| Compound | Space group | Case | Theory | Remark | Calculated energy gap [eV] | lab value |
|---|---|---|---|---|---|---|
| orthorhombic lead diselenide | Pbcn, #60 | - | GW (G0W0 from r²SCAN) | - | 0.6 | - |
| pyrochlore Lu2V2O7 | Fd-3m, #227 | at 12 GPa | HSE06 hybrid DFT | doubtful | 2.0 | - |
| tetragonal Cu2AlBSe4 | I-4, #82 | - | HSEsol | - | 2.6 | - |
| ilmenite-type zinc metastannate | - | - | r2SCAN meta-GGA | - | 2.2 | optical gap 3.7 eV (at an unstated temperature, by optical absorption) |